* L10 VIr (P4/mmm): revTPSS cell volume per atom 13.5 Å3/atom; vs experiment: volume 13.79 Å³/atom (diffraction)
* orthorhombic YbPtO3 (Cmcm): r²SCAN Fermi-level DOS including spin-orbit effects 1.12 per eV per atom